First-principles data

When Ce2O2Cl5 (space group Cmmm, No. 65) is calculated with SevenNet-l3i5 (machine-learned potential), the volume is 29 Å³/atom.
When C22H25Br2NO2S2Pb (space group P-1, No. 2) is calculated with HSE06+D3(BJ) (remark: doubtful: the cell isn't fully relaxed), the volume is 12 Å³/atom.
When Ti6In2N (space group P-3m1, No. 164) is calculated with PBEsol, the volume is 16 Å³/atom.
We ran PET-OMAD-S (machine-learned potential) on MgBe3O4 (space group Cm, No. 8) and found that its volume is 8 Å³/atom.
We ran PBEsol on Ba3ZrTiRuO9 (space group Amm2, No. 38) and found that its volume is 13 Å³/atom.
We ran rVV10 on Ni2PtAl3 (space group P3m1, No. 156) (under biaxial strain of +0.5% in the (10-10) plane) and found that its volume is 14 Å³/atom.
When AuSc6Se5 (space group C2/m, No. 12) is calculated with r2SCAN, the volume is 21 Å³/atom.
We ran r2SCAN+rVV10 on C14H10N2O5Zn (space group P2/c, No. 13) and found that its volume is 10 Å³/atom.
When Y4Sb3Se (space group Cmmm, No. 65) is calculated with r2SCAN, the volume is 28 Å³/atom.
We ran r2SCAN+rVV10 on CuAuTe2 (space group I-42d) and found that its volume is 27 Å³/atom.
We ran r2SCAN on LiRh3 (space group Imm2, No. 44) and found that its volume is 13 Å³/atom.
We ran LDA on GeO (space group Imm2, No. 44) (2 GPa) and found that its volume is 16 Å³/atom.
When La4CoInSb (space group Cmcm, No. 63) is calculated with r2SCAN, the volume is 32 Å³/atom.
When Sn3Ge5 (space group P-1, No. 2) is calculated with r2SCAN, the volume is 27 Å³/atom.
We ran r2SCAN on Mo6Fe11C5 (space group C2/m, No. 12) and found that its volume is 11 Å³/atom.
When Ni3CdN (space group Pm-3m, No. 221) is calculated with r2SCAN, the volume is 11 Å³/atom. Measurements on Ni3CdN (Pm-3m) find a volume of 11.40 Å³/atom (diffraction).